Calculated properties

r²SCAN predicts that Hf2InAl (space group P4/mmm) has a states at Fermi level with spin-orbit coupling of 0.69 per eV per atom.
r2SCAN+rVV10 predicts that C6H4IN3 (space group P21/c) has a field gradient Vzz (I) of 127 ×10²¹ V/m², a field gradient's asymmetry (I) of 0.08, a quadrupole coupling size (I) of 2106 MHz and a highest NQR line (I) of 631 MHz.
r²SCAN predicts that DyCu₂Al₃ (space group P6/mmm) has a density of 6.28 g/cm³, an energy above competing phases of -12 meV/atom and a states at Fermi level of 0.24 per eV per atom.
r²SCAN gives Sc₂TaFe (space group Imm2) an elastic constant (C44) of 54.7 GPa, an elastic constant (C55) of 65.1 GPa and an elastic constant (C66) of 52.6 GPa.
LDA predicts that GeZrO₃ (space group R3m) (remark: doubtful: it includes the strain energy of another functional's geometry) has a formation energy of -2.75 eV per atom.
r2SCAN+U predicts that Ni2CoSbO6 (space group P1) has a nearest neighbours (Co–O) of 1.87 Å, a nearest neighbours (Sb–O) of 1.95 Å and a nearest neighbours (Ni–O) of 2.01 Å.
r2SCAN+U predicts that Li2FeF6 (space group P42/mnm) has a Curie Weiss temperature of -4.2 K.
r2SCAN with HSE06 band edges predicts that Cr replacing Mg (CrMg) in Cu₂MgSiSe₄ (space group Pmn2₁) (remark: further charges may be stable) has a zero phonon line (hole capture at charge -1) of 1.37 eV, a relaxation energy (hole capture at charge -1) of 0.12 eV, an emission peak if radiative (hole capture at charge -1) of 1.24 eV and an emission width at 300 K (hole capture at charge -1) of 0.19 eV.
r²SCAN gives Ca₂NbN₃ (space group C2/c) an electron density of states mass of 0.98 m_e, an effective density of conduction states at 300 K of 2.4e+19 per cm³, a distance to the next conduction band of 1.01 eV, a hole mass of 0.63 m_e, a hole density of states mass of 0.75 m_e and an effective density of valence states at 300 K of 1.6e+19 per cm³.
r²SCAN predicts that Sm2RuGe2 (space group C2/m) has a nearest neighbours (Ru–Ge) of 2.45 Å and a nearest neighbours (Sm–Ge) of 2.96 Å.
r2SCAN+rVV10 gives GdCl₃ (space group Cmcm) a volume of 24.0 Å³ per atom. As measured, GdCl3 (P63/m) has a volume of 24.09 Å³/atom (diffraction).
r²SCAN predicts that Ba5Au2 (space group C2/c) has a formation energy of -0.48 eV per atom.
r2SCAN+rVV10 gives non-crystalline Ge₂₅Sb₂₀Se₅₅ (remark: a learned potential made the glass; this method failed its lab check; its conductivities tend to be low) a Allen-Feldman thermal conductivity (100 K) of 0.142 W/(m K), a Allen-Feldman thermal conductivity (150 K) of 0.150 W/(m K), a Allen-Feldman thermal conductivity (200 K) of 0.154 W/(m K), a Allen-Feldman thermal conductivity (250 K) of 0.155 W/(m K), a Allen-Feldman thermal conductivity (400 K) of 0.157 W/(m K) and a Allen-Feldman thermal conductivity (500 K) of 0.158 W/(m K).
r²SCAN gives Mg3Ag3Sn (space group P63/m) a resistivity times mean free path along worst axis of 19.0 ×10⁻¹⁶ Ω m².
r2SCAN+rVV10 gives Fr₂LiPuBr₆ (space group Fm3̄m) an electron density of states mass of 8.5 m_e, an effective density of conduction states at 300 K of 6.2e+20 per cm³, a distance to the next conduction band of its spin of 0.01 eV, a distance to the conduction bottom of the other spin of 1.67 eV, a hole density of states mass of 24 m_e and an effective density of valence states at 300 K of 3e+21 per cm³.
PET-MAD-S 1.6 (machine-learned potential) gives Ga5Si (space group P-62m) a lowest optical phonon at the zone centre (negative if imaginary) of -54.69 cm⁻¹.
r2SCAN+rVV10 gives KTlSnBr6 (space group P-31c) a field gradient Vzz (Sn) of 0.044 ×10²¹ V/m², a field gradient's asymmetry (Sn) of 0.00, a field gradient Vzz (Br) of 39.2 ×10²¹ V/m², a field gradient's asymmetry (Br) of 0.18, a quadrupole coupling size (Br) of 293 MHz and a highest NQR line (Br) of 147 MHz.
r2SCAN shifted to the HSE06 gap predicts that Cu2Zn(PO4)(OH)3·2H2O (space group P21/c) has an onset of direct absorption at 1 per μm of 4.61 eV, a calculated onset above band gap of 0.40 eV, an onset of direct absorption at 10 per μm of 4.89 eV, a direct absorption at 589 nm of 0.00 per μm and an efficiency of an ideal solar cell 0.5 μm thick by direct absorption of 0.0 %.
r2SCAN+U+rVV10 predicts that Cs₃Rb₃VBr₈ (space group R3̄m) has an electron effective mass of 0.48 electron masses.
HSEsol gives TiCrMo (space group Imma) a density of states within about 0.4 eV of the Fermi level of 0.434 states/eV per atom, a highest zone-centre vibration of the computed cell of 399.7 cm⁻¹ and an energy of mixing from TiCr2 and TiMo2 in the Fd-3m structure of 30.93 meV/atom.
r²SCAN predicts that Sc2ZnGa2 (space group C2/m) has a magnetisation of 0.070 T and a spin polarisation at Fermi level of 27 %.
r2SCAN+rVV10 predicts that USnTe (space group P4/nmm) has a states at Fermi level with spin-orbit coupling of 1.04 per eV per atom.
HSE gives BaPbF₆ (space group R3̄m) a calculated widest gap near the Fermi level of 5.526 eV and a calculated gap between filled and empty levels of 5.526 eV.
r2SCAN shifted to the HSE06 gap gives glaserite-type Rb₃Lu(PO₄)₂ a refractive index at 589 nm (across c) of 1.65 and a refractive index at 589 nm (along c) of 1.64.
r²SCAN predicts that Pd₅AuSe₈ (space group F4̄3m) has a field gradient Vzz (Au) of 0.00 ×10²¹ V/m².
r2SCAN+SOC gives IrBiAs (space group P2₁/c) (remark: The undoped crystal's own electrons and holes change the coefficient by 10 μV/K or more up to 10¹⁸ per cm³ at 300 K, up to 10²⁰ at 600 K and up to 10²⁰ at 900 K, and the second set's often at heavier doping and lower temperature too. Those values hang on the gap, and on giving electrons and holes the same relaxation time. r2SCAN usually makes a gap too narrow. HSE06 gives these bands a gap of 0.35 eV) a undoped conductivity over relaxation time (best conducting, 300 K) of 0.21 ×10¹⁸ per Ω m s, a undoped conductivity over relaxation time (best conducting, 600 K) of 2.1 ×10¹⁸ per Ω m s, a undoped conductivity over relaxation time (best conducting, 900 K) of 6.1 ×10¹⁸ per Ω m s, a undoped conductivity over relaxation time (second, 300 K) of 0.15 ×10¹⁸ per Ω m s, a undoped conductivity over relaxation time (second, 600 K) of 1.9 ×10¹⁸ per Ω m s and a undoped conductivity over relaxation time (second, 900 K) of 5.5 ×10¹⁸ per Ω m s.
r²SCAN gives a small hole polaron in ZnMo₂O₇ (space group P2₁) a trapping energy of 0.77 eV, a level above valence band of 2.35 eV and a distortion energy of 1.58 eV.
r²SCAN gives Li₃AsO₄ (space group Pmn2₁) a formation energy of -2.09 eV per atom. When it is measured, the formation enthalpy is -1702 kJ/mol (298 K, Barin's thermochemical tables).
r²SCAN predicts that CeIn₃S₆ (space group P2₁/m) has a magnetic moment of 0.10 μB per atom.
r2SCAN+rVV10 shifted to the HSE06 gap predicts that K₅EuTaP₄ (space group Cc) has a refractive index at long wavelengths of 2.31, an electronic permittivity of 5.32, a refractive index at 589 nm of 2.40, a birefringence at long wavelengths of 0.118, a birefringence at 589 nm of 0.194 and an onset of direct absorption at 1 per μm of 1.84 eV.
r²SCAN gives NiTh₅N₄ (space group R3m) a magnetic moment of 0.00 μB per atom.
r2SCAN+U predicts that Al₂Ti₃O₅ (space group C2/c) has a formation energy of -2.57 eV per atom.